In the laboratory, BaUO3 (cubic perovskite, Pm-3m, 5 atoms per cell) shows a unit cell volume of 85.18 Å³.
According to lab measurements, LaAgSO (P4/nmm, Z = 2, diffraction) has a unit cell volume of 148.3 Å³.
According to lab measurements, K (bcc, Im-3m, 2 atoms per cell, 298 K) has a unit cell volume of 152.6 Å³.
In the laboratory, YbC2 (CaC2 type, I4/mmm, 6 atoms per cell, 297 K, neutron diffraction) shows a unit cell volume of 80.39 Å³.
According to lab measurements, RbClO4 (Pnma, 24 atoms per cell, diffraction) has a unit cell volume of 403.6 Å³.
In the laboratory, Bi2Te3 (tellurobismutite, R-3m, hexagonal axes, 15 atoms per cell) shows a unit cell volume of 509.2 Å³.
In the laboratory, ScFeGe (hexagonal Fe2P-type, P-62m, Z = 3, single crystal, powder X-ray diffraction) shows a unit cell volume of 144.2 Å³.
According to lab measurements, Si3N4 (β, P63/m, Z = 2) has a unit cell volume of 145.6 Å³.
According to lab measurements, CsNdNb2O7 (n=2 Dion-Jacobson layered perovskite, polar orthorhombic P21am, Pmc21, 22 atoms per cell, 300 K, P21am setting, synchrotron powder XRD) has a unit cell volume of 332.7 Å³.
In the laboratory, CaRuO3 (Pnma, 20 atoms per cell, synchrotron powder X-ray diffraction) shows a unit cell volume of 227.1 Å³.
In the laboratory, UPSe (P4/nmm, 6 atoms per cell, X-ray powder diffraction) shows a unit cell volume of 127.8 Å³.
In the laboratory, RbDy2CuSe4 (Cmcm, 32 atoms per cell, diffraction) shows a unit cell volume of 829.9 Å³.
In the laboratory, Ag3BO3 (R32, hexagonal axes, 21 atoms per cell, single crystal, X-ray diffraction) shows a unit cell volume of 285.4 Å³.
According to lab measurements, GaSb (F-43m, 8 atoms per cell, single crystal, 300 K) has a unit cell volume of 225.9 Å³.
In the laboratory, Cs2Co3N24 (P21/c, Z = 2, diffraction) shows a unit cell volume of 940.4 Å³.
According to lab measurements, PuH2 (cubic, Fm-3m, 12 atoms per cell, 300 K) has a unit cell volume of 154 Å³.
According to lab measurements, CoBr2 (CdI2 type (C6), P-3m1, 3 atoms per cell) has a unit cell volume of 72.68 Å³.
In the laboratory, ZrSnS3 (Pnma, Z = 4, 295 K, diffraction) shows a unit cell volume of 472.6 Å³.
In the laboratory, CdBiS2Br (C2/m, Z = 4, 293 K, diffraction) shows a unit cell volume of 498.9 Å³.
According to lab measurements, SrNi10P6 (Pnma, 68 atoms per cell, diffraction) has a unit cell volume of 904.3 Å³.
According to lab measurements, PrNiO3 (Pnma, Z = 4, diffraction) has a unit cell volume of 221.6 Å³.
In the laboratory, Cu2MnSn (L21, Fm-3m, Z = 4, 298 K) shows a unit cell volume of 235.2 Å³.
According to lab measurements, TmTl (Pm-3m, 2 atoms per cell, diffraction) has a unit cell volume of 56.09 Å³.
According to lab measurements, Zn4B6O13 (I-43m, 46 atoms per cell, 300 K, diffraction) has a unit cell volume of 417.9 Å³.
In the laboratory, LaSiIr (P213, 12 atoms per cell, diffraction) shows a unit cell volume of 257.6 Å³.
In the laboratory, Pr2Rh3Ge5 (U2Co3Si5-type orthorhombic, Ibam, 40 atoms per cell, powder XRD) shows a unit cell volume of 728.4 Å³.
According to lab measurements, PrB6 (cubic, Pm-3m, Z = 1) has a unit cell volume of 71.37 Å³.
In the laboratory, In2O3 (R-3c, hexagonal axes, Z = 6, powder XRD) shows a unit cell volume of 377.3 Å³.
In the laboratory, Ba3AlSe4Cl (Pnma, Z = 4, 296 K, diffraction) shows a unit cell volume of 1092 Å³.
According to lab measurements, NdCoAsO (tetragonal ZrCuSiAs type, P4/nmm, 8 atoms per cell, 300 K, powder neutron diffraction) has a unit cell volume of 132.3 Å³.
According to lab measurements, H2C2SN (P21/c, 48 atoms per cell, 100 K, diffraction) has a unit cell volume of 587.7 Å³.
According to lab measurements, ErV2Ga4 (I4/mmm, 14 atoms per cell, diffraction) has a unit cell volume of 227.1 Å³.